Simulation summary

Compound, Space group, System, Method, Remark, Result, experiment
Zn2CaSb2, "P-3m1, #164", -0.5% isotropic strain within the (0001) plane, DFT-PBEsol, -, density of states N(E) averaged over approximately EF ± 0.2 eV 0.041 states/eV per atom; strain energy Es 0.383 meV atom⁻¹; ⟨σ∥⟩ (tension positive) -0.531 GPa, -
SiF4, I-43m, -, r²SCAN+D4, -, net spin moment 0.0 μB/atom, -
HgFe12O13Cl12, Pm, -, r²SCAN+U+rVV10, -, density 3.04 g cm⁻³; E_hull (compound itself excluded from the hull) 48 meV atom⁻¹, -
Hf2Sn2PI, P4mm, -, PET-OMat-S (machine-learned potential), -, lowest zone-centre optic mode frequency (negative when imaginary) 56.65 cm^-1, -
Hg3Cs2Ge2S8, "P-1, #2", -, "r²SCAN+rVV10, averaged at 300 K", -, average effective mass of holes 1.78 m₀, -
InSbCl6, "R3, #146", -, hybrid DFT (HSE06), -, calculated band-gap energy 4.1 eV, -
Cs2MgSiO4, Cmc21, temperature: 300, "Boltzmann equation in PET-MAD, on a structure that the potential relaxed and DFT didn't", -, "wave-like tunneling fraction of κL at room temperature from the Boltzmann transport equation with a machine learning potential 14 %; Γ_4ph/Γ_total of heat-carrying modes (300 K, BTE, ML potential) 14 %; phonon mean free path at 50% cumulative lattice thermal conductivity at room temperature (BTE, machine-learning potential) 3.5 nm", -
SnZr2Sc, "P4/mmm, #123", -, isotropic Eliashberg theory in PBEsol, -, superconducting Tc within the isotropic approximation to Eliashberg theory 6.5 K, -
NaAsS2, "Cc, #9", -, DFT (r2SCAN), -, net spin moment 0.0 μB/atom, -
CuAg2NaF6, "P2_1, #4", -, DFT (r2SCAN), -, calculated Eg (direct) 0.58 eV, -
AlRuWTi, "F-43m, #216", -, DFT-PBE, -, calculated band-gap energy 0.0 eV, -
Ag5CaP, "P4/nmm, #129", -, DFT (r2SCAN), -, volume 19 Å³ per atom, -
Bi2Si2O7, "P-1, #2", -, DFT (r2SCAN), -, net spin moment 0.0 μB/atom, -
hcp cadmium metal, -, -, DFT (r2SCAN), doubtful: it relaxed to a cell whose proportions differ from the given one's by over 8%, density of states N(E) averaged over approximately EF ± 0.2 eV 0.262 states/eV per atom; mean Fermi velocity ⟨vF⟩ 12.73 10⁵ m/s; shear modulus (VRH average) 18.31 GPa; VRH Young's modulus 48.78 GPa; C11 107.8 GPa; C12 48.59 GPa, "shear modulus 24.1 GPa, Young's modulus 55 GPa (298 K), C11 114.5 GPa (hcp, single crystal, 300 K, adiabatic), C12 39.5 GPa (single crystal, 300 K)"
Rh3HfC, "Pm-3m, #221", -, DFT (r2SCAN), -, formation enthalpy -0.4 eV/atom, -
strontium lanthanum gallate (SrLaGaO4), "I4mm, #107", -, hybrid DFT (HSE06), -, calculated Eg (direct) 5.02 eV, -
FeCa2O4, "P2_1/c, #14", -, r²SCAN+U, the magnetic order is undecided, net spin moment 0.6 μB/atom, -
La2O2Te, I4/mmm, -, Slack's formula on r²SCAN's elastic constants, -, "κL (Slack, 300 K) 6.1 W m⁻¹ K⁻¹", -
TiMgNa2S4, "I-4, #82", -, DFT (r2SCAN), -, net spin moment 0.0 μB/atom, -
LiPdIn2, Fm-3m, -, DFT-PBE, -, density of states N(E) averaged over approximately EF ± 0.2 eV 0.277 states/eV per atom; mean Fermi velocity ⟨vF⟩ 10.46 10⁵ m/s; shear modulus (VRH average) 26.12 GPa; VRH Young's modulus 69.48 GPa; C11 82.10 GPa; C12 61.10 GPa, -
FeCsSe2, "C2/m, #12", "double counting: fixed, kelvin: 600", "PBEsol+DMFT at 600 K with a fixed double counting, paramagnetic", -, "largest long-time local moment (z component, paramagnetic DMFT) 2.5 Bohr magnetons; largest DMFT instantaneous local moment m_inst along the spin quantisation axis 2.79 Bohr magnetons", -
CrB-type strontium monogermanide, "Cmcm, #63", -, DFT (r2SCAN), -, transport spin polarisation Pt (negative for minority spin) 0.0 %, -
Al3CdP3Se, "P3m1, #156", -, hybrid DFT (HSE06), -, calculated band-gap energy 2.6 eV, -
CsSrBr3, P4/mbm, start: r²SCAN, GW (G0W0@r²SCAN), -, calculated band-gap energy 7.3 eV, -